Calculated properties

Formula, Symmetry, System, Theory, Remark, E_f [eV/atom], measured
TiAg₂Al, P4mm, -, DFT (PBEsol), -, -0.17, -
magnesium bromide, Pnma, -, r2SCAN+rVV10, -, -1.69, "MgBr2 (trigonal, P-3m1): formation enthalpy -517 kJ/mol"
rock-salt ZrSe, Fm-3m, no spin, DFT (PBE), -, -1.01, -
HfTiO4, Pnc2, -, r2SCAN meta-GGA, -, -3.54, "HfTiO4 (orthorhombic alpha-PbO2 type, disordered, Pbcn): formation enthalpy -2034 kJ/mol (powder, 298 K, oxide-melt solution calorimetry with tabulated oxide enthalpies)"
Co4N, Cmcm, -, DFT (PBE), -, 0.17, -
HZO, Pm, -, r2SCAN meta-GGA, -, -3.73, -
NiMoO₃F, Cc, -, r2SCAN+U, -, -1.92, -
Na₂Co₅I₁₂, P2/m, -, r2SCAN+U, -, -0.52, -
lutetium monogermanide, Cmcm, -, DFT (PBE), -, -0.79, -
YbAg₄, Pnma, -, DFT (PBE), -, -0.17, -
HfTaCN, P4/mmm, -, SevenNet-0 (machine-learned potential), -, -1.20, -
CoMoBr6, P1, -, r2SCAN+U+rVV10, -, -0.65, -
Sr2RhH5, P4/nmm, -, r2SCAN meta-GGA, -, -0.67, -
CeRhPt₂, P3₁21, -, r2SCAN meta-GGA, -, -0.91, -
RaCuBS₃, C2/m, -, r2SCAN meta-GGA, -, -1.09, -
RhAl₂, I4/mmm, -, r2SCAN meta-GGA, -, -0.84, -
potassium hexafluorobismuthate, P4₂/mcm, -, r2SCAN meta-GGA, -, -2.38, -
K₃Bi₂O₂F₅, Cmc2₁, -, r2SCAN meta-GGA, -, -2.38, -
BaV(BO₃)₂, R-3, -, r2SCAN meta-GGA, -, -2.81, -
RaThTe₄, P2₁, -, r2SCAN+rVV10, -, -1.44, -
CsCd4Sb3, P4/mmm, -, r2SCAN meta-GGA, -, -0.30, -
ZrNb₂CN₂, I4/mmm, -, DFT-LDA, doubtful: it includes the strain energy of another functional's geometry, -1.45, -
Nb₂ReRu, Fm-3m, -, DFT (PBE), -, -0.24, -
Li₅Al₆H₄, R-3m, -, r2SCAN+rVV10, -, -0.25, -